First-principles data

FLa₃Mo₄O₁₆ in P-1, hydrogen interstitial (Hᵢ)
functional: r2SCAN with HSE06 band edges
number of unpaired electrons in the +1 charge state: 0.00
number of unpaired electrons in the 0 charge state: 1
number of unpaired electrons in the -1 charge state: 0.00

Cl₂Mn₄O₇SiTe in P2₁/m
functional: r2SCAN+U+rVV10 shifted to the HSE06 gap
direct absorption onset at α = 1 μm⁻¹: 3.77 eV
calculated energy difference ΔE (absorption onset minus band gap): 0.01 eV
direct absorption onset at α = 10 μm⁻¹: 4.61 eV
589 nm absorption coefficient due to k-conserving transitions: 0.00 per μm
maximum theoretical PV efficiency for a 0.5-micrometer-thick absorber (direct absorption only): 0.3 %

LaMg₅P₄ in P-3m1
functional: r2SCAN meta-GGA
average volume of lanthanum atoms by Bader partitioning: 23.4 Å3
average volume of magnesium atoms by Bader partitioning: 6.4 Å3
average volume of phosphorus atoms by Bader partitioning: 38.4 Å3

InNiSc in P-62m
functional: r2SCAN meta-GGA
incompressibility: 106 GPa

1T-tin(IV) selenide in P-3m1
functional: vdW-DF2
lattice parameter a: 4.044 Å
c lattice constant: 6.317 Å
measured: a = 3.81, c = 6.133 Å (hexagonal layered, powder X-ray diffraction)

NaCuNpSe3 in Cmcm
functional: HSE06 hybrid DFT
calculated Eg^dir: 1.80 eV

AlAuS₂ in C2/c, +0.75% biaxial strain parallel to (001)
functional: DD-r2SCANH
calculated Eg (direct): 2.327 eV

Ag₃Ca₂F₇ in Cmc2₁
functional: r2SCAN meta-GGA
V/N: 15.2 Å³ per atom

Ir₅TaTi₆ in Immm
functional: r2SCAN meta-GGA
average Ti Bader charge: 1.45 e
average Ta Bader charge: -0.22 e
average Ir Bader charge: -1.70 e

CaGe₂Pd₅Sr in P4/mmm
functional: r2SCAN meta-GGA
Sr 4d partial density of states at the Fermi level per eV per Sr atom: 0.30
Ca 3d partial density of states at the Fermi level per eV per Ca atom: 0.39
Pd 4d partial density of states at the Fermi level per eV per Pd atom: 0.24
Ge 4s partial density of states at the Fermi level per eV per Ge atom: 0.052
Ge 4p partial density of states at the Fermi level per eV per Ge atom: 0.58

LaNi₅P₃ in Cmcm
functional: r2SCAN meta-GGA
remark: metallic, and in good metals electrons carry most of the heat
Pugh ratio (K/G): 2.23
compressional wave velocity: 6.19 km s⁻¹
transverse sound velocity: 3.28 km s⁻¹
average speed of sound: 3.67 km s⁻¹
ΘD: 460 K
theoretical minimum κL: 1.3 W m-1 K-1

β-indium monoselenide in P6₃/mmc, selenium-site arsenic (As_{Se})
functional: r2SCAN+rVV10 with HSE06 band edges
(−1/0) level relative to the valence band maximum: 0.04 eV
(−1/0) level's depth below the conduction band minimum: 1.16 eV

ordered WSe₀.₅S₁.₅ in P-6m2, conduction electrons
functional: r2SCAN + SOC
remark: The undoped crystal's own electrons and holes change the coefficient by 10 μV/K or more up to 10¹⁸ per cm³ at 900 K, and the second set's often at heavier doping and lower temperature too. Those values hang on the gap, and on giving electrons and holes the same relaxation time. r2SCAN usually makes a gap too narrow. HSE06 gives these bands a gap of 1.14 eV
600 K Seebeck coefficient when doped to 1e+18 carriers per cubic centimeter: -664 μV K⁻¹
600 K Seebeck coefficient when doped to 1e+19 carriers per cubic centimeter: -466 μV K⁻¹
600 K Seebeck coefficient when doped to 1e+20 carriers per cubic centimeter: -273 μV K⁻¹
600 K Seebeck coefficient when doped to 1e+21 carriers per cubic centimeter: -108 μV K⁻¹

As₄Ba₃P₂Sr₃ in P-62m
functional: HSE06 + SOC
Seebeck tensor component Saa at 600 K without doping: 119 μV K⁻¹
Seebeck tensor component Saa at 900 K without doping: 81 μV K⁻¹
intrinsic Scc(600 K): -569 μV K⁻¹
intrinsic Scc(900 K): -462 μV K⁻¹

F₆MgMn in P-31c
functional: r2SCAN+U
maximum sphere-projected spin moment: 2.49 μ_B
avg. spin splitting (VBM − 1 eV to VBM): 0.011 eV
mean spin-splitting energy over the first 1 eV of the unoccupied bands: 0.002 eV
energy of the lowest competing magnetic order relative to the lowest altermagnetic order: 0.2 meV per magnetic atom

Y2VO5 in C2/c
functional: r2SCAN+U and HSE06
static εr: 15.1

C₄H₁₈Cl₃GdN₆O₈ in C2/c
functional: r2SCAN+rVV10
ΔHf: -0.99 eV/atom

NbO₆Pb₂Y in C2/m
functional: SevenNet-0 (machine-learned potential)
frequency of the lowest Γ-point optical mode (negative values denote imaginary frequencies): -52.24 cm⁻¹

GeS₆Si₂ in C2/c
functional: r2SCAN meta-GGA
Ge 4s electron count per atom (filled states): 1.2
occupied Ge 4s band center relative to the valence band maximum: -10.14 eV
Ge 4p electron count per atom (filled states): 2.1
Si 3p electron count per atom (filled states): 2.2
S 3p electron count per atom (filled states): 4.5
occupied S 3p band center relative to the valence band maximum: -2.59 eV

SmScO3 in Pnma, (120) surface
functional: r2SCAN meta-GGA
surface energy σ: 1.64 J/m²

Y3AuO6 in P-1, at 600 K
functional: r2SCAN meta-GGA
phonon frequency at which cumulative κ_lat reaches 50% of the total: 56 cm⁻¹
phonon frequency at which cumulative κ_lat reaches 90% of the total: 203 cm⁻¹

CaCsO₉P₃ in Pnma
functional: r2SCAN meta-GGA
G: 21.0 GPa
Young's modulus of elasticity: 52.7 GPa
lateral contraction ratio ν: 0.25
mass density: 2.83 g/cc
bulk modulus (K): 32.3 GPa
Ranganathan–Ostoja-Starzewski anisotropy index: 1.4

Ti2Mo3 in R-3m
functional: MACE-MPA-0 (machine-learned potential)
V/N: 15.9 Å³ per atom

AlB₂Rh₅Sc₂ in P4/mbm
functional: r2SCAN meta-GGA
imaginary part of the interband dielectric function at 3 eV: 12
imaginary part of the interband dielectric function at 5 eV: 12

gamma-potassium nitrate, hole transport
functional: r2SCAN + SOC
peak thermoelectric power factor per relaxation time at room temperature: 10 ×10¹⁰ W/(m K² s)
peak thermoelectric power factor per relaxation time at 600 K: 19 ×10¹⁰ W/(m K² s)
peak thermoelectric power factor per relaxation time at 900 K: 20 ×10¹⁰ W/(m K² s)

ThO2 in Fm-3m, -2.25% uniaxial strain along [111]
functional: HSE06+BSE
remark: doubtful
Eb^exc of the direct-exciton ground state: 0.507 eV
n at 589 nm including e–h interaction: 2.186
measured: unstrained ThO2 (thorianite, Fm-3m): refractive index = 2.2 (at 589 nm)

Fe₄P₄Sc₃ in Immm
functional: r2SCAN meta-GGA
elastic stiffness constant C11: 226 GPa
elastic stiffness constant C12: 110 GPa
elastic stiffness constant C13: 92.3 GPa
elastic stiffness constant C22: 120 GPa
elastic stiffness constant C23: 35.4 GPa
elastic stiffness constant C33: 272 GPa

InIrMgZr in F-43m, (001) plane strained biaxially by +3%, remaining dimensions unchanged
functional: r2SCANh
calculated VBM–CBM gap: 1.11 eV

AsSb₂Se in Cm
functional: r2SCAN+rVV10
DOS at the Fermi level (SOC included): 0.32 per eV per atom

MgMnO₁₂V₄ in P1
functional: HSE06 hybrid DFT
magnitude of the largest Mn magnetic moment within atomic spheres: 3.36 μ_B
magnitude of the largest V magnetic moment within atomic spheres: 0.70 μ_B

Cu3ScS3 in R-3
functional: r2SCAN meta-GGA
static εr: 19.7

CuGaGe in F-43m
functional: DFT-LDA
C44: 33.45 GPa
Poisson's ratio (Voigt–Reuss–Hill average): 0.377
polycrystalline longitudinal sound velocity: 4.429 km s⁻¹
shear sound speed (polycrystalline): 1.971 km s⁻¹
Debye characteristic temperature from elastic data: 264.4 K